Computed values

| Compound | Space group | Case | Theory | Result | measured |
|---|---|---|---|---|---|
| ScYAs | P4/nmm | (100) surface plane, 12.2 Å film | PBEsol | calculated E<sub>gap</sub> 0.00 eV | - |
| PdMg<sub>3</sub> | P6<sub>3</sub>cm | neutral Pd-on-Mg antisite (Pd<sub>Mg</sub>) (site 4 of 4), 24-atom cell | PBEsol | N(E) within ~0.4 eV of E<sub>F</sub> 0.425 states/eV per atom | - |
| C4H12N2O13Sr2 | P-1 | - | r2SCAN+rVV10 | second-order elastic constant C<sub>11</sub> 25.5 GPa; second-order elastic constant C<sub>12</sub> 17.1 GPa; second-order elastic constant C<sub>13</sub> 17.5 GPa; second-order elastic constant C<sub>22</sub> 42.1 GPa; second-order elastic constant C<sub>23</sub> 14.8 GPa; second-order elastic constant C<sub>33</sub> 43.9 GPa | - |
| Ga<sub>2</sub>P<sub>3</sub>O<sub>9</sub>F<sub>3</sub> | P6<sub>3</sub>/m | - | r2SCAN | ΔE<sub>hull</sub> 0.0 meV atom⁻¹; cohesive energy E<sub>c</sub> 5.04 eV/atom; volumetric mass density 3.37 g/cm^3 | - |
| β-CdP<sub>2</sub> | P4<sub>3</sub>2<sub>1</sub>2 | - | HSEsol | calculated minimum direct energy gap 2.24 eV | band gap 2.06 eV (single crystal, 300 K) |
| CuAg<sub>8</sub>F<sub>6</sub> | P-1 | - | r2SCAN | ρλ figure of merit along the worst transport axis 77.2 ×10⁻¹⁶ Ω m²; transport spin polarisation 9 % | - |
| AgLiTeCl<sub>6</sub> | P-31c | - | r2SCAN+rVV10 | ΔE<sub>hull</sub> 13 meV atom⁻¹; cohesive energy E<sub>c</sub> 2.74 eV/atom; volumetric mass density 3.53 g/cm^3; formation enthalpy with spin-orbit coupling -1.048 eV/atom | - |
| InRu<sub>2</sub>Nb | Fm-3m | - | rev-vdW-DF2 | formation energy per atom -0.22 eV/atom | - |
| Ti2SeS3 | Pm | - | r2SCAN+rVV10 | average Bader volume of Ti 8.9 Å^3; average Bader volume of Se 27.4 Å^3; average Bader volume of S 25.1 Å^3 | - |
| Sr2LaSbO6 | P21/c | - | r2SCAN | principal EFG component V<sub>zz</sub> at the Sr site -5.29 ×10²¹ V/m²; quadrupole asymmetry parameter for strontium 0.13; size of the Sr NMR quadrupolar coupling C<sub>Q</sub> 39.0 MHz; highest NQR transition frequency for Sr 6.49 MHz; principal EFG component V<sub>zz</sub> at the La site 4.06 ×10²¹ V/m²; quadrupole asymmetry parameter for lanthanum 0.63 | - |
| cubic PrH<sub>2</sub>(111)/monoclinic NbSb<sub>2</sub>(001) | - | - | r2SCAN+rVV10 | work of separation 2.02 J/m2; shortest film–substrate distance 1.90 angstrom; work function of PrH<sub>2</sub> minus that of NbSb<sub>2</sub> -0.885 eV | - |
| TiO2 | P42/mnm | W migration by the interstitial mechanism, rutile, charge +6 | HSE06 | migration barrier in the (0 0 1) plane 1.38 eV | - |
| Al<sub>3</sub>CuMg | Pnma | - | r2SCAN | imaginary dielectric function ε<sub>2</sub> (interband only) at 3 eV 15; imaginary dielectric function ε<sub>2</sub> (interband only) at 5 eV 3.3 | - |
| orthorhombic ZnSb | - | - | HSE06+D3 | compression modulus 63 GPa | bulk modulus 54.75 GPa (single crystal, 300 K, Hill average of ultrasonic elastic constants) |
| OsZrNa<sub>2</sub>O<sub>6</sub> | Fm-3m | - | r2SCAN | mean atomic volume 12.4 Å^3/atom | - |
| LaYPdPt | Amm2 | - | r2SCAN | free-carrier plasma energy without interband screening 4.43 eV; smallest principal value of unscreened ħω_p 3.51 eV; lowest volume plasmon energy E<sub>p</sub> 11.67 eV; solar energy absorption of an opaque layer 46 %; light transmittance τ<sub>v</sub> of a 10 nm layer 31 %; hyperbolic spectral bandwidth Δ(ħω) 0.00 eV | - |